NdCoAsO (P4/nmm, Z = 2, polycrystal, X-ray diffraction) by measurement -> unit cell volume 130.1 Å³
CoTe (NiAs type, P63/mmc, 4 atoms per cell) by measurement -> unit cell volume 70.24 Å³
ZrMo2 (Laves, Fd-3m, Z = 8) by measurement -> unit cell volume 438.6 Å³
CdCu2SnSe4 (I-42m, Z = 2, diffraction) by measurement -> unit cell volume 388.1 Å³
Y3Ni2 (P41212, Z = 16, diffraction) by measurement -> unit cell volume 1847 Å³
In2Se3 (R-3m, hexagonal axes, 15 atoms per cell, diffraction) by measurement -> unit cell volume 417.8 Å³
SrPd2As2 (ThCr2Si2-type, collapsed tetragonal, I4/mmm, 10 atoms per cell, powder XRD) by measurement -> unit cell volume 194.7 Å³
NiSc (CsCl type, Pm-3m, 2 atoms per cell) by measurement -> unit cell volume 31.89 Å³
Hf2Pt (Ti2Ni type, Fd-3m, Z = 32) by measurement -> unit cell volume 1935 Å³
NaMnFeF6 (P321, Z = 3, 295 K) by measurement -> unit cell volume 354.2 Å³
Mn2P (Fe2P type, P-62m, Z = 3, Mn-rich limit) by measurement -> unit cell volume 110.8 Å³
Zn3MoN4 (Pmn21, Z = 2, 295 K, diffraction) by measurement -> unit cell volume 197.3 Å³
Ti3GaO (Cmcm, Z = 4) by measurement -> unit cell volume 274.1 Å³
Mn3Ni20P6 (C6Cr23 type, Fm-3m, Z = 4) by measurement -> unit cell volume 1362 Å³
Ni4B3 (C2/c, 28 atoms per cell, diffraction) by measurement -> unit cell volume 238.7 Å³
H2C6I2BrCl (P21, 48 atoms per cell, 173 K, diffraction) by measurement -> unit cell volume 914.4 Å³
VFe2Si (Fm-3m, Z = 4, diffraction) by measurement -> unit cell volume 178.5 Å³
ZnS (wurtzite, P63mc, 4 atoms per cell, 300 K) by measurement -> unit cell volume 79.11 Å³
PaAs2 (ZrSiS type, P4/nmm, 6 atoms per cell) by measurement -> unit cell volume 128.7 Å³
LiGaGeO4 (R-3, hexagonal axes, Z = 18, diffraction) by measurement -> unit cell volume 1564 Å³
VBiO4 (Pbcn, 24 atoms per cell, diffraction) by measurement -> unit cell volume 322.6 Å³
GeH6CI3N3 (P21/c, 56 atoms per cell, 293 K, diffraction) by measurement -> unit cell volume 1048 Å³
CsNiF3 (P63/mmc, Z = 2, diffraction) by measurement -> unit cell volume 176 Å³
K3Sc(PO4)2 (glaserite type, P-3m1, Z = 1) by measurement -> unit cell volume 194.8 Å³